Simulation summary

LiC2N3 (Cmc21, orthorhombic) / HSE06 / calculated E_g^dir: 6.34 eV
rock salt CaS (Fm-3m, cubic), under biaxial strain of +1.6% in the (111) plane / LDA / cell volume per atom: 22.2 Å3/atom [measured: unstrained CaS (Fm-3m): volume 23.03 Å³/atom (diffraction)]
LaGa2 (P6/mmm, hexagonal) / PET-OMAD-S (machine-learned potential) / shear modulus (VRH average): 39.58 GPa / E_VRH: 99.10 GPa / elastic modulus C11: 139.1 GPa / elastic modulus C12: 44.86 GPa / elastic modulus C13: 45.30 GPa / elastic modulus C33: 75.71 GPa
NaBCl4 (I-4, tetragonal) / r2SCAN / cell volume per atom: 25.1 Å3/atom
Rb4LiSiO4 (I-4, tetragonal) / PBE / net magnetization: 0.00 μB per atom
Cs3SbTe4 (I-43m, cubic) / r2SCAN+rVV10 / mass density: 4.60 g/cm^3 / ΔE vs. competing phases: 37 meV atom⁻¹ / E_coh per atom: 2.73 eV atom⁻¹
Zr2CN (P4/mmm, tetragonal) / LDA / elastic-constant Debye temperature T_D: 736.4 K
Cu3MoO6 (P1, triclinic), compare: mixture / PBEsol / V_0 (PBEsol): 10.86 Å3/atom / E_f (PBEsol): -1.050 eV atom⁻¹ / maximum atomic moment m_max at the PBEsol level: 0.35 μ_B
HoCu4Pb (F-43m) / r2SCAN / cell volume per atom: 16.1 Å3/atom
LiTaN2 (R-3m), no spin / r2SCAN / cell volume per atom: 10.4 Å3/atom
hexagonal VB2, [0001], [11-20] shear strain component = +4.5% / r2SCAN / electron-phonon coupling constant λ: 0.329 / electronic mean free path ℓ at 300 K: 9.126 nm
Ca2ZrSnO6 (P21/c, monoclinic) / PBE / net magnetization: 0.00 μB per atom
Mg8Sn3Ge (Pm-3m, cubic) / revPBE / E_form: -0.18 eV atom⁻¹
ThTc2Ru2B4 (P2/c, monoclinic), spin-unpolarized / r2SCAN / mass density: 9.73 g/cm^3 / E_coh per atom: 6.71 eV atom⁻¹ / total density of states (TDOS) at E_F: 0.531 per eV per atom
Rb2Hg3Sn2F12 (C2/m) / r2SCAN+rVV10 with independent particles and HSE06's gap, at 589 nm / double refraction at 589 nm (if that is longer than the direct-gap wavelength): 0.529 / refractive index at 589 nm (for photon energies below the direct gap): 1.85
2H-MoS2 (P63/mmc) / r2SCAN+rVV10 / mass density: 4.90 g/cm^3 / ΔE vs. competing phases: -259 meV atom⁻¹ / E_coh per atom: 5.04 eV atom⁻¹ [measured: density 5.06 g/cm³ (molybdenite), cohesive energy 5.18 eV per atom]